First-principles data

ScInN2 (P4/mmm)
functional: DFT (PBEsol)
elastic stiffness coefficient c33: 314.4 GPa
elastic stiffness coefficient c44: 130.0 GPa
Voigt-Reuss-Hill Poisson ratio ν_VRH: 0.242
polycrystalline longitudinal elastic wave velocity v_l: 7.402 km s⁻¹
transverse sound velocity v_t of the polycrystalline aggregate: 4.320 km s⁻¹
Debye temperature (elastic): 625.2 K

AlB2-type tantalum diboride (P6/mmm, #191)
functional: DFT (PBEsol)
density of states N(E) averaged over approximately E_F ± 0.4 eV: 0.319 states/eV per atom
G_VRH: 211.8 GPa
modulus of elasticity (Hill average): 520.5 GPa
elastic stiffness coefficient c11: 627.5 GPa
elastic stiffness coefficient c12: 148.3 GPa
elastic stiffness coefficient c13: 213.6 GPa
lab value: shear modulus 228 GPa (powder), Young's modulus 550 GPa

NaAcTe₂ (Fm3̄m, #225)
functional: DFT (PBE)
computed E_gap: 0.60 eV

NaIn (Fd-3m)
functional: DFT (PBEsol)
remark: doubtful
electrical resistivity at 300 K: 25.6 μΩ-cm

Rb₇Au₅O₂ (Immm, #71)
functional: the Wannier-Mott model (on r²SCAN's masses and permittivity)
Wannier-Mott exciton radius: 6.2 Å
exciton binding energy E_b (Wannier–Mott model): 0.272 eV

K₂Na₂Se₃S₃ (P1, #1)
functional: r²SCAN+rVV10
magnetic moment per atom: 0.00 μB per atom

NiRhAl₂ (P4/mmm, #123)
functional: MACE-MPA-0 (machine-learned potential)
remark: without LO-TO splitting
top zone-centre optical mode: 333 cm⁻¹

SrIr2 (Fd-3m), +3% biaxial strain in the (001) plane
functional: DFT-LDA
density of states N(E) averaged over approximately E_F ± 0.2 eV: 1.126 states/eV per atom